Computed values

crystal & symmetry & system & experimental value & theory & remark & result \\
\hline
monoclinic Cu$_7$K$_3$RaS$_6$ & C2/m & - & - & r2SCAN & - & E above hull 0.0 meV atom⁻¹; cohesive energy per atom 3.74 eV per atom; ρ$_{calc}$ 4.41 g cm⁻³; formation energy with SOC -0.855 eV per atom \\
Ca3Ga2N4 & C2/m & - & - & r2SCAN & - & frequency of the highest polar LO mode 706 cm^-1 \\
orthorhombic F$_2$Mg & Pbcn & H$_{i}$ & - & r2SCAN with HSE06 band edges & - & zero-phonon line energy E$_{ZPL}$ for capture of a hole by the defect with charge -1 6.90 eV; Franck–Condon shift for hole capture at charge -1 3.21 eV; mean phonon energy ħω for hole capture at q = -1 46 meV; lower bound on the electron–phonon coupling strength (Huang–Rhys S) for hole capture at defect charge -1 70.3; classical nonradiative hole-trapping barrier (defect charge -1 before capture) 1.06 eV; E$_{em}$ (radiative h⁺ capture, initial charge -1) 3.69 eV \\
Pnma Co2Si(001) on Pnma MoO3(100) & - & - & - & r2SCAN+rVV10 & this method failed a lab check: work of separation & ideal work of separation (W$_{sep}$) 1.31 J/m^2 \\
HfPtAl2 & Cmcm & - & - & r2SCAN & - & real part ε$_1$ of the complex permittivity for 633 nm light -0.08; imaginary part of the dielectric function at 633 nm 24 \\
orthorhombic PPt$_2$ & Cmc2$_1$ & - & - & r2SCAN & - & real part ε$_1$ of the complex permittivity for 633 nm light 2.5; imaginary part of the dielectric function at 633 nm 25 \\
sillenite-type Bi$_{12}$O$_{20}$Si & - & - & band gap 3.25 eV (single crystal, spectroscopic ellipsometry) & HSE06 & - & theoretical energy gap 3.6 eV \\
MgRhPuO6 & P-31c & - & - & r2SCAN & - & V/N 12 A^3/atom \\
TlIn3S5 & C2/m & holes & - & HSE06 + spin-orbit coupling & - & peak τ-scaled power factor σS²/τ at 300 K 9.9 ×10¹⁰ W/(m K² s) \\
monoclinic FrMnMo$_2$O$_8$ & C2/m & - & - & r2SCAN+U & - & molecular-field ordering temperature 14 K; paramagnetic Curie–Weiss temperature -11 K \\
VNi$_3$(112)/cubic gallium nitride (110) junction & - & - & - & r2SCAN+rVV10 & - & minimum atom–atom distance between film and substrate 1.82 angstrom; interface dipole (ID) 0.775 eV \\
tetragonal AsSeU & P4/nmm & - & - & r2SCAN & - & formation energy -1.3 eV per atom \\